Simulation summary

- Ti5Ta5Nb2 (#2): r2SCAN energy above the convex hull 62 meV/atom, E_coh 6.28 eV/atom, density of states at the Fermi level 1.52 per eV per atom, bare Sommerfeld coefficient 43.0 mJ/(mol K²), theoretical density 10.42 g/cm^3, energy of formation including the spin-orbit interaction 0.053 eV/atom
- K3PaPu2Se6 (#12): r2SCAN+rVV10 energy above the convex hull 0.0 meV/atom, E_coh 4.54 eV/atom, density of states at the Fermi level 0.77 per eV per atom, bare Sommerfeld coefficient 21.7 mJ/(mol K²), theoretical density 6.02 g/cm^3, energy of formation including the spin-orbit interaction -1.758 eV/atom
- 3R-NbS2 (R3m), +4.5% shear strain between [11-20] and [0001]: PBEsol+DMFT Sommerfeld parameter γ 7.482 mJ/(mol K²) [measured: unstrained NbS2 (2H, P63/mmc): Sommerfeld coefficient = 18 mJ/(mol K²) (approximate value)]
- RhIr2Ga6 (#164): r2SCAN energy above the convex hull 87 meV/atom, E_coh 4.53 eV/atom, density of states at the Fermi level 0.44 per eV per atom, bare Sommerfeld coefficient 9.27 mJ/(mol K²), theoretical density 9.93 g/cm^3, energy of formation including the spin-orbit interaction -0.436 eV/atom
- Sr4H5F3 (P-43m): PBEsol average electronic part of the relative permittivity 3.078, directionally averaged linear coefficient of thermal expansion (CTE) at 300 K 15.73 ppm/°C, Gruneisen gamma at 300 K 1.358, heat capacity C_p at 300 K 206.8 J/(mol K), 298.15 K entropy 244.3 J/(mol K), directionally averaged long-wavelength refractive index 1.754
- CaCuAl3 (I4mm): r2SCAN energy above the convex hull 21 meV/atom, E_coh 3.68 eV/atom, density of states at the Fermi level 0.34 per eV per atom, bare Sommerfeld coefficient 4.05 mJ/(mol K²), theoretical density 3.24 g/cm^3
- AgNiF6 (#14): r2SCAN+U heat capacity C_v at 50 K 28.0 J/(mol K), heat capacity C_v at 100 K 78.4 J/(mol K), heat capacity C_v at 200 K 140.8 J/(mol K), heat capacity C_v at 298 K 168.0 J/(mol K), heat capacity C_v at 600 K 190.4 J/(mol K), heat capacity C_v at 1000 K 196.0 J/(mol K)
- pyrite-type RuS2 (Pa-3), at 3 GPa: r2SCAN lowest zone-center optical phonon frequency (negative if imaginary) 179.9 1/cm, directionally averaged linear coefficient of thermal expansion (CTE) at 300 K 5.924 ppm/°C, Gruneisen gamma at 300 K 1.511, heat capacity C_p at 300 K 61.98 J/(mol K), 298.15 K entropy 55.29 J/(mol K) [measured: RuS2 (Pa-3) at ambient pressure: heat capacity = 60.81 J/(mol K) (powder, 298.15 K, adiabatic calorimetry); RuS2 (pyrite type, Pa-3) at ambient pressure: standard entropy = 54.4 J/(mol K) (298 K)]
- Mn12O17F7 (#1): r2SCAN+U energy above the convex hull 62 meV/atom, density of states at the Fermi level 0.04 per eV per atom, bare Sommerfeld coefficient 3.6 mJ/(mol K²), theoretical density 4.85 g/cm^3
- HfZr2Ni2Pd2As4 (#6): r2SCAN energy above the convex hull 12 meV/atom, E_coh 5.13 eV/atom, density of states at the Fermi level 0.13 per eV per atom, bare Sommerfeld coefficient 3.3 mJ/(mol K²), theoretical density 8.75 g/cm^3, energy of formation including the spin-orbit interaction -0.878 eV/atom
- BaCaAl4 (#164): r2SCAN energy above the convex hull 70 meV/atom, E_coh 3.34 eV/atom, density of states at the Fermi level 0.49 per eV per atom, bare Sommerfeld coefficient 6.96 mJ/(mol K²), theoretical density 3.35 g/cm^3
- Pd3Au2Sn (#65): r2SCAN energy above the convex hull 32 meV/atom, E_coh 4.04 eV/atom, density of states at the Fermi level 0.32 per eV per atom, bare Sommerfeld coefficient 4.44 mJ/(mol K²), theoretical density 13.8 g/cm^3, energy of formation including the spin-orbit interaction -0.297 eV/atom
- a-Sb13Te87 (at.%): r2SCAN+rVV10 (remark: a learned potential made the glass) phonon contribution to the entropy at 300 K 6.27 k_B per atom, ZPE 15.8 meV/atom
- Mg3Cu4Al2 (#12): r2SCAN energy above the convex hull 103 meV/atom, E_coh 3.23 eV/atom, density of states at the Fermi level 0.26 per eV per atom, bare Sommerfeld coefficient 5.49 mJ/(mol K²), theoretical density 4.36 g/cm^3
- Ba3Sc4O9 (#148): r2SCAN 50 K vibrational entropy 30 J/(mol K), 100 K vibrational entropy 102 J/(mol K), 200 K vibrational entropy 250 J/(mol K), 298 K vibrational entropy 370 J/(mol K), 600 K vibrational entropy 619 J/(mol K), 1000 K vibrational entropy 816 J/(mol K)
- rock-salt LaS (#225): r2SCAN+rVV10 50 K vibrational entropy 7.4 J/(mol K), 100 K vibrational entropy 23.0 J/(mol K), 200 K vibrational entropy 48.8 J/(mol K), 298 K vibrational entropy 66.8 J/(mol K), 600 K vibrational entropy 100.4 J/(mol K), 1000 K vibrational entropy 125.6 J/(mol K) [measured: standard entropy = 73.2 J/(mol K) (cubic, 298 K)]
- CeEuAu2 (P21/m): r2SCAN energy above the convex hull 8 meV/atom, E_coh 4.08 eV/atom, density of states at the Fermi level 0.86 per eV per atom, bare Sommerfeld coefficient 8.08 mJ/(mol K²), theoretical density 10.61 g/cm^3
- Sc5Rh4Ga (#123): r2SCAN energy above the convex hull 9 meV/atom, E_coh 5.46 eV/atom, density of states at the Fermi level 0.32 per eV per atom, bare Sommerfeld coefficient 7.6 mJ/(mol K²), theoretical density 6.91 g/cm^3
- BaZnAsF (#129): r2SCAN 50 K vibrational entropy 18.0 J/(mol K), 100 K vibrational entropy 53.6 J/(mol K), 200 K vibrational entropy 109.2 J/(mol K), 298 K vibrational entropy 146.4 J/(mol K), 600 K vibrational entropy 214.0 J/(mol K), 1000 K vibrational entropy 264.8 J/(mol K)
- HP-KB3O5 (C2/c): r2SCAN heat capacity C_v at 50 K 18.0 J/(mol K), heat capacity C_v at 100 K 44.1 J/(mol K), heat capacity C_v at 200 K 85.5 J/(mol K), heat capacity C_v at 298 K 119.7 J/(mol K), heat capacity C_v at 600 K 179.1 J/(mol K), heat capacity C_v at 1000 K 205.2 J/(mol K) [measured: K2B6O10 (phase not stated): heat capacity = 261.92 J/(mol K) (single crystal, 298.15 K, from enthalpy measurements)]
- La2Pt3Ge (Fmmm): r2SCAN energy above the convex hull 33 meV/atom, E_coh 5.95 eV/atom, density of states at the Fermi level 0.36 per eV per atom, bare Sommerfeld coefficient 5.04 mJ/(mol K²), theoretical density 11.32 g/cm^3, energy of formation including the spin-orbit interaction -1.127 eV/atom
- Al2O3 (#33): r2SCAN heat capacity C_v at 50 K 3.0 J/(mol K), heat capacity C_v at 100 K 17.0 J/(mol K), heat capacity C_v at 200 K 53.5 J/(mol K), heat capacity C_v at 298 K 79.0 J/(mol K), heat capacity C_v at 600 K 109.5 J/(mol K), heat capacity C_v at 1000 K 119.0 J/(mol K) [measured: heat capacity = 80.7 J/(mol K) (κ, 298 K)]
- Nb2MnIn (#123), -0.5% (001) biaxial strain: PBEsol+DMFT Sommerfeld parameter γ 9.444 mJ/(mol K²)
- Sr3Ga4O9 (#2): r2SCAN 50 K vibrational entropy 30 J/(mol K), 100 K vibrational entropy 104 J/(mol K), 200 K vibrational entropy 246 J/(mol K), 298 K vibrational entropy 360 J/(mol K), 600 K vibrational entropy 602 J/(mol K), 1000 K vibrational entropy 797 J/(mol K)
- Mn2Sn (#62): r2SCAN energy above the convex hull 47 meV/atom, E_coh 3.25 eV/atom, density of states at the Fermi level 0.68 per eV per atom, bare Sommerfeld coefficient 4.80 mJ/(mol K²), theoretical density 7.34 g/cm^3, energy of formation including the spin-orbit interaction -0.012 eV/atom
- Be2Ti (#191): PBEsol+DMFT Sommerfeld parameter γ 5.718 mJ/(mol K²) [measured: Be2Ti (cubic Laves phase, Fd-3m): Sommerfeld coefficient = 56.34 mJ/(mol K²) (fit with spin-fluctuation T^2 lnT term)]
- TiS (#187): r2SCAN Cp at 300 K 43.2 J/(mol K), heat capacity per unit mass at 300 K 0.542 J/(g K), C_el 0.2 J/(mol K) [measured: TiS (P63/mmc): heat capacity = 48.1 J/(mol K) (298.15 K)]
- In2RuO5 (#62): PET-OMat, harmonic, at constant volume, on a structure that the potential relaxed and DFT didn't constant-volume heat capacity C_V at 298 K (MLIP, harmonic approximation) 158.4 J/(mol K)
- PtSn4 with cobalt occupying 2 out of 4 platinum sites: r2SCAN reaction volume change ΔV/V_0 (elements → compound) -6.80 %, formation energy -0.167 eV/atom, energy relative to competing phases -0.0041 eV/atom
- Cu2Nb8O21 (#12): r2SCAN equilibrium volume at 300 K 11.09 A^3/atom, ρ(300 K) 5.82 g/cm^3, static bulk modulus B_0 225 GPa, modulus of hydrostatic compression at a temperature of 0 K 219 GPa, modulus of hydrostatic compression at a temperature of 300 K 216 GPa, Cp at 300 K 583 J/(mol K) [measured: volume = 10.94 Å³/atom (223 K, diffraction)]
- La2Rh4ZnSn3 (#115): r2SCAN energy above the convex hull 27 meV/atom, E_coh 4.85 eV/atom, density of states at the Fermi level 0.69 per eV per atom, bare Sommerfeld coefficient 16.3 mJ/(mol K²), theoretical density 8.73 g/cm^3, energy of formation including the spin-orbit interaction -0.759 eV/atom
- CoGaAlO4 (P41): r2SCAN+U 50 K vibrational entropy 2.8 J/(mol K), 100 K vibrational entropy 16.8 J/(mol K), 200 K vibrational entropy 60.2 J/(mol K), 298 K vibrational entropy 103.6 J/(mol K), 600 K vibrational entropy 205.1 J/(mol K), 1000 K vibrational entropy 289.1 J/(mol K)